Calculated properties

When CaC2-type BaO₂ (at a pressure of 7.5 GPa) is calculated with PET-OMat-S+D3(BJ) (machine-learned potential), the κ_l,avg (300 K) is 8.333 W m-1 K-1, the lattice contribution to the thermal conductivity normal to the c axis at 300 K is 8.889 W m-1 K-1, the c-axis lattice thermal conductivity at 300 K is 7.221 W m-1 K-1 and the isotopically pure lattice thermal conductivity κ_pure at 300 K, averaged over x, y and z is 8.373 W m-1 K-1. We ran PET-OMat-S (machine-learned potential) on K₂HgO₂ [I4/mmm, #139] and found that its κ_l,avg (300 K) is 1.628 W m-1 K-1, its lattice contribution to the thermal conductivity normal to the c axis at 300 K is 1.476 W m-1 K-1, its c-axis lattice thermal conductivity at 300 K is 1.930 W m-1 K-1 and its isotopically pure lattice thermal conductivity κ_pure at 300 K, averaged over x, y and z is 1.633 W m-1 K-1. We ran GGA-PBEsol on rock-salt CaS [Fm-3m, #225] and found that its κ_l,avg (300 K) is 27.52 W m-1 K-1 and its isotopically pure lattice thermal conductivity κ_pure at 300 K, averaged over x, y and z is 29.58 W m-1 K-1. Experiment gives GaN (P63mc) a thermal conductivity of 2.3 W/(cm K) (bulk). When zinc-blende GaN is calculated with PET-MAD-S 1.6 (machine-learned potential), the κ_l,avg (300 K) is 222.0 W m-1 K-1 and the isotopically pure lattice thermal conductivity κ_pure at 300 K, averaged over x, y and z is 318.0 W m-1 K-1. When MgHgS₂ [P-4m2, #115] ((001) plane strained biaxially by +2%) is calculated with PET-OMat-S (machine-learned potential), the κ_l,avg (300 K) is 2.554 W m-1 K-1, the lattice contribution to the thermal conductivity normal to the c axis at 300 K is 3.159 W m-1 K-1, the c-axis lattice thermal conductivity at 300 K is 1.346 W m-1 K-1 and the isotopically pure lattice thermal conductivity κ_pure at 300 K, averaged over x, y and z is 2.592 W m-1 K-1. Experimentally, Be2C (Fm-3m) has a thermal conductivity of 20.9 W/(m K) (ceramic, 293 to 697 K, hot-pressed or sintered). We ran PET-OMAD-S (machine-learned potential) on Be₂C [Fm-3m, #225] and found that its κ_l,avg (300 K) is 106.0 W m-1 K-1 and its isotopically pure lattice thermal conductivity κ_pure at 300 K, averaged over x, y and z is 107.4 W m-1 K-1. In the lab, unstrained ScNiSb (F-43m) shows a thermal conductivity of 8.1 W/(m K) (295 K, measured total). When half-Heusler ScNiSb [F-43m, #216] (+2.4% uniaxial strain parallel to [001]) is calculated with PET-OMat-S+D3(BJ) (machine-learned potential), the κ_l,avg (300 K) is 13.55 W m-1 K-1, the lattice contribution to the thermal conductivity normal to the c axis at 300 K is 14.24 W m-1 K-1, the c-axis lattice thermal conductivity at 300 K is 12.18 W m-1 K-1 and the isotopically pure lattice thermal conductivity κ_pure at 300 K, averaged over x, y and z is 14.00 W m-1 K-1. When GaAlSb₂ [P-4m2, #115] ((001) plane strained biaxially by +1.5%) is calculated with PET-OMat-S+D3(BJ) (machine-learned potential), the κ_l,avg (300 K) is 30.41 W m-1 K-1, the lattice contribution to the thermal conductivity normal to the c axis at 300 K is 31.20 W m-1 K-1, the c-axis lattice thermal conductivity at 300 K is 28.84 W m-1 K-1 and the isotopically pure lattice thermal conductivity κ_pure at 300 K, averaged over x, y and z is 31.01 W m-1 K-1. We ran PET-MAD-S 1.6 (machine-learned potential) on HgAl₂S₄ [I-4, #82] and found that its κ_l,avg (300 K) is 2.685 W m-1 K-1, its lattice contribution to the thermal conductivity normal to the c axis at 300 K is 2.643 W m-1 K-1, its c-axis lattice thermal conductivity at 300 K is 2.768 W m-1 K-1 and its isotopically pure lattice thermal conductivity κ_pure at 300 K, averaged over x, y and z is 2.699 W m-1 K-1.